Computed values

With DD-r2SCANH, we obtain for dilithium tetrafluoroberyllate (Li₂BeF₄) (Cm, no. 8) a computed E_gap of 15.2 eV. With r²SCAN, we obtain for fergusonite yttrium orthoniobate an electron band mass of 1.86 mₑ. With r²SCAN, we obtain for Sr₃Al₄Si₂ (P-3m1, no. 164) a heat of formation of -0.4 eV per atom. Calculations on an atomically thin sheet of Bi₂Te₂Se (R-3m, no. 166) (1 layer) with PBE+D3(BJ) yield an energy of cleavage of 0.4 J/m2. With r²SCAN, we obtain for V4InAlC2 (P-6m2) a volume per atom of 13 Å³/atom. With r²SCAN, we obtain for Ba₂NF (R-3m, no. 166) a density of 5.57 g/cm^3 and a cohesive energy (E_coh) of 4.40 eV per atom. Calculations on PbBi₂O₆ (P-31m, no. 162) with HSE06 yield a computed E_g (direct) of 1.81 eV. Calculations on face-centered cubic iridium (+3.6% uniaxial strain along [001], other dimensions held) with GGA-PBEsol yield a near-Fermi-level density of states (DOS, window half-width ≈ 0.2 eV) of 0.958 states/eV per atom, a Fermi-surface average of v_F of 7.627 10⁵ m/s, a direction-averaged Drude plasma frequency of 10.33 eV, an unscreened plasma energy in the basal plane of 10.27 eV, a ħω_p,c of 10.46 eV and a product of resistivity and electron mean free path, averaged over directions of 3.774 10⁻¹⁶ Ω m². Measurements on Ir (Fm-3m) find a product of resistivity and mean free path of 3.8 10⁻¹⁶ Ω m² (film, 295 K, by Fuchs' model, Fuchs-Sondheimer fit of resistivity against thickness). Calculations on rock-salt caesium fluoride (Fm-3m, no. 225) with self-consistent phonons (a learned potential corrected by r2SCAN+rVV10, on DFT's structure as the potential relaxed it when warm) yield a vibrational free energy at 300 K from SCPH with an r2SCAN-corrected potential of -59.2 meV per atom and a degree of anharmonicity σ at 300 K from SCPH, as relaxed with a machine-learning potential corrected to r²SCAN+rVV10 of 0.37. With HSE06, we obtain for Rb₂CaSnPo₄ (Cmc2₁, no. 36) a computed E_gap of 1.3 eV. With HSE06, we obtain for Al(HF2)F2 (R3) a computed E_g (direct) of 10.54 eV. Calculations on magnesium orthogermanate (Mg₂GeO₄) (Fd-3m, no. 227) with a calculation of effective masses (r2SCAN on HSE06's structure, without spin-orbit coupling) yield a r²SCAN mean hole effective mass m_h* of 2.55 mₑ, a m*_DOS,e of 0.35 mₑ, an electron effective mass in the lightest direction of 0.36 mₑ, a maximum directional electron effective mass of 0.36 mₑ, a splitting between the lowest and next conduction bands at the conduction band minimum of 1.50 eV and a DOS effective mass m_d* for holes of 8.22 mₑ. Calculations on Sc₂GaN₃ (I4/mmm, no. 139) with GGA-PBEsol (remark: without LO-TO splitting) yield a top zone-centre optical mode of 648 cm⁻¹. Calculations on GdIrH₂ (P6₃/mmc, no. 194) with r²SCAN yield a density of 10.83 g/cm^3, a signed distance to the hull of all other phases (positive above) of 203 meV per atom, a cohesive energy (E_coh) of 4.47 eV per atom and a DOS at E_F of 0.04 per eV per atom. Calculations on samarium orthovanadate (SmVO₄) (I4₁/amd, no. 141) (temperature: 300) with Boltzmann equation in PET-OMat, on a structure that the potential relaxed and DFT didn't yield a proportion of lattice thermal conductivity due to interband phonon tunnelling at 300 K (Boltzmann transport, machine-learned interatomic potential) of 5 %, a MLIP-BTE ratio of four-phonon to total scattering for heat-conducting modes at T = 300 K of 8 % and a MFP below which phonons contribute 50% of κ_lat at 300 K (ML potential, BTE) of 32.5 nm. Calculations on Co4Pd3Pt (R-3m) with r²SCAN yield a volume per atom of 13 Å³/atom. Calculations on LiTaS₂ (P2₁/m, no. 11) with r²SCAN yield a density of 6.49 g/cm^3, a signed distance to the hull of all other phases (positive above) of 90 meV per atom, a cohesive energy (E_coh) of 5.22 eV per atom and a DOS at E_F of 0.20 per eV per atom. With scattering in proportion to the density of states in r2SCAN with spin-orbit coupling, we obtain for LaAlH6 (R-3m) (temperature: 300, doping: 19) a Seebeck coefficient α at 300 K for 10¹⁹ cm⁻³ electron doping with relaxation time τ ∝ 1/DOS of -182 μV K⁻¹ and a Seebeck coefficient α at n_h = 10¹⁹ cm⁻³ and T = 300 K with relaxation time τ ∝ 1/DOS of 363 μV K⁻¹. With rev-vdW-DF2, we obtain for an atomically thin sheet of SnGeSeTe (Pm, no. 6) (2 layers) (remark: doubtful) an energy of cleavage of 0.5 J/m2. Calculations on RhTeBr (P42/mmc) with r²SCAN yield a volume per atom of 27 Å³/atom. With MACE-MPA-0 (machine-learned potential), we obtain for RuPdTiSi₆ (P3m1, no. 156) a G_VRH of 24.69 GPa, a Hill Young's modulus E_H of 68.74 GPa, a C11 of 113.7 GPa, a C12 of 81.06 GPa, a C13 of 103.3 GPa and a C33 of 232.7 GPa. With DD-r2SCANH with spin-orbit coupling, we obtain for cubic zinc monoselenide a computed E_gap of 2.7 eV. Experiment gives it a band gap of 2.67 eV (cubic, 300 K). Calculations on K₆PdTe₂ (P-6, no. 174) with r²SCAN yield a high-frequency dielectric constant ε_∞ of 4.88. With a learned potential, quasi-harmonic to first order, on a structure that the potential relaxed and DFT didn't, we obtain for MgTcSb (P4/nmm, no. 129) a mean linear thermal expansivity at 300 K calculated with a machine-learned force field (MLFF) of 8.3 ppm/K, an average Grüneisen parameter at 300 K from a machine-learning potential of 1.21, a thermal pressure coefficient αK_T at 300 K (MLIP) of 2.36 MPa/K, an a-axis CTE at 300 K (MLIP) of 2.5 ppm/K, a b-axis CTE at 300 K (ML potential) of 2.5 ppm/K and an axial thermal expansivity (1/c)(dc/dT) at 300 K from an ML potential of 19.9 ppm/K.